Heat capacity at 300 K: theory against experiment

AlSb (F-43m). Measurements give 11.07 cal/(mol K) (heat capacity, 298 K) and 45.68 J/(mol K) (heat capacity, sphalerite, 273.2 K, calorimetry). Calculations give 45.64 J/(K mol AlSb) with PBEsol, 45.4 J/(K mol AlSb) with first-order quasi-harmonic phonons in HSE06 (with r2SCAN's k-mesh correction), 45.5 J/(K mol AlSb) with LDA, 45.4 J/(K mol AlSb) with r2SCAN+rVV10, quasi-harmonic to first order, at constant pressure, with the electrons' part, if any and 45.88 J/(K mol AlSb) with PBE.

VTe2 (C2/m). Experiment gives 74.37 J/(mol K) (heat capacity, 298.15 K, calorimetry). Calculations give 74.1 J/(K mol VTe2) with r2SCAN+rVV10.

VSi2 (P6222). Measurements give 63.45 J/(mol K) (heat capacity, 298.15 K). Calculations give 63.3 J/(K mol VSi2) with a learned potential, quasi-harmonic to first order, at constant pressure, on a structure that the potential relaxed and DFT didn't.

rhombohedral NaN3. Measurements give 76.6 J/(mol K) (heat capacity, 298 K), 76.6 J/(mol K) (heat capacity, 298.15 K, evaluated compilation) and 77 J/(mol K) (heat capacity, 298 K). Calculations give 74 J/(K mol NaN3) with r2SCAN, quasi-harmonic to first order, at constant pressure, with the electrons' part, if any.